{"formula": "RuIn3", "sg": "P42/mnm", "xc": "HSE06 hybrid DFT", "theoretical band gap [eV]": 0.58}
{"formula": "Ag2RhBr6", "sg": "P-31m", "xc": "HSE06 hybrid DFT", "theoretical band gap [eV]": 0.00}
{"formula": "V5Cr6Al", "sg": "Immm", "xc": "r2SCAN meta-GGA", "theoretical band gap [eV]": 0.00}
{"formula": "zinc-blende beryllium oxide", "case": "under 4 GPa", "observed": "BeO (wurtzite, P63mc) at ambient pressure: band gap = 10.6 eV", "xc": "B3PW91", "theoretical band gap [eV]": 9.04}
{"formula": "Ir2In3", "sg": "P-3m1", "case": "(0001) surface, 22.0 Å film", "xc": "optB86b-vdW", "theoretical band gap [eV]": 0.00}
{"formula": "MgCd2Te3", "sg": "Cmc21", "xc": "WC", "theoretical band gap [eV]": 1.33}
{"formula": "MgZnSn2As4", "sg": "I-4", "case": "+2% biaxial strain in the (100) plane", "xc": "PBEsol+SOC", "remark": "doubtful: the gap is so narrow that the bands may be crossed or inverted", "theoretical band gap [eV]": 0.02}
{"formula": "ZrTiC2", "sg": "R-3m", "xc": "HSE06 hybrid DFT", "theoretical band gap [eV]": 0.00}
{"formula": "ordered Cd0.8Zn0.2S", "sg": "R3m", "xc": "GW (G0W0 from r2SCAN)", "theoretical band gap [eV]": 2.43}
{"formula": "ordered HfTa0.5Nb0.5C2", "sg": "P2/m", "xc": "HSE06 hybrid DFT", "theoretical band gap [eV]": 0.00}
{"formula": "Re3Si2Te6", "sg": "P-31c", "xc": "HSEsol", "theoretical band gap [eV]": 0.00}
{"formula": "Hf2RePt", "sg": "Cmmm", "xc": "HSEsol", "theoretical band gap [eV]": 0.00}
{"formula": "rhombohedral barium titanate", "sg": "R3m", "observed": "BaTiO3 (perovskite, P4mm): band gap = 3.3 eV (approximate)", "xc": "HSE06 hybrid DFT", "theoretical band gap [eV]": 4.11}
{"formula": "K3YPu2O9", "sg": "P-3m1", "xc": "HSE06 hybrid DFT", "theoretical band gap [eV]": 2.37}
{"formula": "Rb2RuF6", "sg": "P-3m1", "xc": "HSE06 hybrid DFT", "theoretical band gap [eV]": 2.49}
{"formula": "Ce5Y3N8", "sg": "R-3m", "xc": "HSE06 hybrid DFT", "theoretical band gap [eV]": 0.00}
{"formula": "RbAg3Te2", "sg": "C2/m", "xc": "HSE06 hybrid DFT", "theoretical band gap [eV]": 0.96}
{"formula": "Y3Au2In3", "sg": "P-62m", "xc": "r2SCAN meta-GGA", "theoretical band gap [eV]": 0.00}
{"formula": "CaCuAu4", "sg": "C2/m", "xc": "r2SCAN meta-GGA", "theoretical band gap [eV]": 0.00}
{"formula": "BaAgTaSe4", "sg": "P21/m", "xc": "HSE06 hybrid DFT", "theoretical band gap [eV]": 2.39}
{"formula": "HfZr2O6", "sg": "Cm", "xc": "HSE06 hybrid DFT", "theoretical band gap [eV]": 5.58}
{"formula": "ZrTiB4", "sg": "P6/mmm", "case": "1 + 1 superlattice", "xc": "r2SCAN meta-GGA", "theoretical band gap [eV]": 0.00}
{"formula": "Cu5Sc5O13", "sg": "P1", "xc": "HSE06 hybrid DFT", "theoretical band gap [eV]": 0.81}
{"formula": "Y6SnGe2Te3", "sg": "C2/m", "xc": "HSE06 hybrid DFT", "theoretical band gap [eV]": 0.00}
{"formula": "Mg2Cr3VS8", "sg": "R-3m", "xc": "r2SCAN meta-GGA", "theoretical band gap [eV]": 0.35}
{"formula": "Zn2CdO3", "sg": "Cmc21", "xc": "r2SCAN meta-GGA", "theoretical band gap [eV]": 0.66}
{"formula": "V4SiTe4S4", "sg": "F-43m", "xc": "HSE06 hybrid DFT", "theoretical band gap [eV]": 0.89}
{"formula": "Sm2B4O9", "sg": "P-1", "xc": "HSE06 hybrid DFT", "remark": "4f levels left out", "theoretical band gap [eV]": 7.24}
{"formula": "C12H10Br2", "sg": "C2/c", "xc": "HSE06 hybrid DFT", "theoretical band gap [eV]": 3.69}
{"formula": "NbSnPtTe6", "sg": "R3", "case": "-2% (0001) biaxial strain", "xc": "HSE06 hybrid DFT", "theoretical band gap [eV]": 0.00}
{"formula": "Gd2IrO6", "sg": "P212121", "xc": "HSE06 hybrid DFT", "theoretical band gap [eV]": 2.22}
{"formula": "ZrPd2Al5", "sg": "I4/mmm", "xc": "DFT (PBEsol)", "theoretical band gap [eV]": 0.00}